Calculated properties

Within r2SCAN meta-GGA, MoPt3Si4 (space group Pnma) (remark: metallic, and in good metals electrons carry most of the heat) is found to have a bulk over shear modulus of 2.11, a longitudinal sound speed of 5.47 km/s, a transverse sound speed of 2.95 km/s, a mean sound speed of 3.29 km/s, a Debye temperature of 399 K and a minimum lattice thermal conductivity of 1.0 W/(m K).
La8SnBi3Te4 (space group R-3m) was studied in r²SCAN+rVV10, where its interband ε2 (3 eV) equals 9.3 and its interband ε2 (5 eV) equals 9.4.
Within r²SCAN+D4, SbSBr (space group Pnma) is found to have a volume of 27.2 Å³ per atom. Experimentally, it has a volume of 26.01 Å³/atom (diffraction).
Na3GaRh2O6 (space group C2/m) was studied in r²SCAN shifted to the HSE06 gap, where its onset of direct absorption at 1 per μm equals 3.86 eV, its calculated onset above band gap equals 0.10 eV, its onset of direct absorption at 10 per μm equals 4.34 eV, its direct absorption at 589 nm equals 0.00 per μm and its efficiency of an ideal solar cell 0.5 μm thick by direct absorption equals 0.2 %.
orthorhombic V2O5 (space group Pmmn) was studied in revPBE (remark: it relaxed far from the starting structure), where its volume equals 19.8 Å³ per atom. Experimentally, it has a volume of 12.65 Å³/atom (diffraction).
Within r²SCAN with spin–orbit coupling, LiNbO3 (space group Pnma) is found to have a r2SCAN gap with the coupling of 2.97 eV. Experiment gives LiNbO3 (R3c) an optical gap of 3.72 eV (single crystal, nominally pure, congruent composition (Li-deficient), optical transmission edge).
LaGaO2S (space group P4mm) was studied in r2SCAN meta-GGA, where its bulk modulus equals 104 GPa.
Within r²SCAN+U, U3O8 (space group Cmmm) is found to have a volume of 15.4 Å³ per atom. As measured, U3O8 (C222) has a volume of 15.08 Å³/atom (diffraction).
Os4Ir2B5 (space group P63/mmc) was studied in r2SCAN meta-GGA, where its density equals 16.82 g/cm³, its energy above competing phases equals 34 meV/atom, its cohesive energy equals 7.28 eV/atom and its states at Fermi level equals 0.41 per eV per atom.
Within r2SCAN meta-GGA, RuS2 (space group Pnnm) (at 600 K) is found to have a lattice thermal conductivity within one 100 nm grain (a) of 9.8 W/(m K), a lattice thermal conductivity within one 100 nm grain (b) of 10 W/(m K) and a lattice thermal conductivity within one 100 nm grain (c) of 14 W/(m K).
Sc3ZnAl3Si2 (space group P-62m) was studied in DFT (PBEsol), where its lowest optical phonon at the zone centre (negative if imaginary) equals 147.4 cm⁻¹, its resistivity from phonons at 300 K (in the basal plane) equals 35.67 μΩ cm, its resistivity from phonons at 300 K (along c) equals 55.61 μΩ cm, its electron-phonon coupling constant λ equals 0.454 and its electrons' mean free path at 300 K equals 4.538 nm.
MnNpO4(OH)2 (space group P-1) was studied in r2SCAN meta-GGA, where its energy above hull equals 120 meV/atom, its cohesive energy equals 4.92 eV/atom, its density equals 6.07 g/cm³ and its formation energy with spin-orbit coupling equals -2.014 eV/atom.
Within r²SCAN+rVV10, Te2BrCl (space group C2/m) is found to have an electron density of states mass of 0.75 m_e, an effective density of conduction states at 300 K of 1.6e+19 per cm³, a distance to the next conduction band of 0.44 eV, a hole mass of 1.6 m_e, a hole density of states mass of 1.7 m_e and an effective density of valence states at 300 K of 5.4e+19 per cm³.
Mg3ZnO4 (space group P-6m2) (at 1.5 GPa) was studied in DFT (PBEsol) (remark: without LO-TO splitting), where its top optical phonon equals 578 cm⁻¹.
CaPb2TeO6 (space group P-3) was studied in r2SCAN meta-GGA, where its calculated band gap equals 2.23 eV.
PS2F (space group Pnna) was studied in r²SCAN+rVV10, where its bulk over shear modulus equals 1.94, its longitudinal sound speed equals 3.67 km/s, its transverse sound speed equals 2.03 km/s, its mean sound speed equals 2.26 km/s, its Debye temperature equals 243 K and its minimum lattice thermal conductivity equals 0.56 W/(m K).
Th(111)/AlGaN2(010) [wurtzite (10-10)] was studied in r²SCAN+rVV10 (remark: this method failed a lab check: work of separation), where its work of separation equals 2.69 J/m².
Within r2SCAN meta-GGA, ScIn3AlN5 (space group Imm2) (+1% biaxial strain in the (001) plane) is found to have an energy relative to the unstrained cell of 1.183 meV/atom and a mean in-plane stress, positive in tension of 1.344 GPa.
Na2CN2 (space group C2/m) was studied in r2SCAN meta-GGA, where its lowest optical phonon at the zone centre (negative if imaginary) equals 135.0 cm⁻¹, its mean electronic relative permittivity equals 2.636 and its long-wavelength refractive index (mean over directions) equals 1.624.
C8H4Cl2S8 (space group C2/m) was studied in r²SCAN+rVV10, where its calculated band gap equals 0.00 eV.
Cr3Al4In4 (space group Cm) was studied in DFT (PBEsol) (remark: not the ground state), where its density of states within about 0.4 eV of the Fermi level equals 0.576 states/eV per atom, its spin polarisation near the Fermi level equals -16.29 % and its largest spin moment on one atom equals 2.540 μB.
Hf3Co2Si3 (space group Cmcm) was studied in r2SCAN meta-GGA, where its resistivity times mean free path along worst axis equals 34.0 ×10⁻¹⁶ Ω m² and its spin polarisation of current equals 16 %.
C16H18N2Zn (space group P-1) was studied in r²SCAN+rVV10, where its nearest neighbours (H–C) equals 1.08 Å, its nearest neighbours (N–C) equals 1.33 Å, its nearest neighbours (C–C) equals 1.34 Å and its nearest neighbours (Zn–C) equals 1.98 Å.
Within r²SCAN+SOC, a (101) slab of Nb2Cu (space group I4/mcm) (3.8 Å film) is found to have a work function of 4.15 eV.
Cs2RbCu2F7 (space group I4/mmm) was studied in HSE06 hybrid DFT, where its sizes of the largest moments within atomic spheres (Cu) equals 0.83 μB.
Within phonons alone in r²SCAN, at 300 K, MgPd2Ag (space group I4/mmm) (spin-orbit: if heavy) is found to have a phonon-limited resistivity at 300 K in r2SCAN, with any correction for spin-orbit coupling of 3.14 μΩ cm and a mean free path of electrons at 300 K in r2SCAN, with any correction for spin-orbit coupling of 40.1 nm.
SrGa2P2 (space group R-3m) was studied in r2SCAN meta-GGA, where its highest phonon frequency equals 345 cm-1, its highest longitudinal phonon frequency at gamma equals 345 cm-1, its mean phonon frequency equals 196 cm-1, its Debye temperature of the mean phonon frequency equals 376 K, its widest phonon gap equals 18 cm-1 and its zero point energy equals 36.5 meV/atom.
SrNiPtGa2 (space group P4/nmm) was studied in r2SCAN meta-GGA, where its unscreened plasma energy of free electrons equals 4.76 eV, its least unscreened plasma energy over polarisations equals 3.26 eV, its lowest plasmon equals 12.95 eV, its plasmonic quality −ε1/ε2 at 633 nm equals 0.67, its sunlight absorbed by an opaque piece equals 34 % and its daylight through a 10 nm film equals 32 %.
Within r²SCAN+rVV10 shifted to the HSE06 gap, CeNI (space group P4/nmm) is found to have a refractive index at long wavelengths of 2.73, an electronic permittivity of 7.46, a refractive index at 589 nm of 3.28, a birefringence at long wavelengths of 0.225, a birefringence at 589 nm of 0.412 and an onset of direct absorption at 1 per μm of 2.24 eV.
LaGa2AlS6 (space group C2/c) was studied in r2SCAN meta-GGA, where its density equals 3.51 g/cm³.
Within r²SCAN+rVV10, CsIn2NpI6 (space group R3) is found to have a calculated least direct gap of 1.61 eV and a calculated band gap with spin-orbit coupling of 1.71 eV.
Nb4AuAlC2 (space group P-6m2) was studied in r2SCAN meta-GGA, where its calculated band gap with spin-orbit coupling equals 0.00 eV.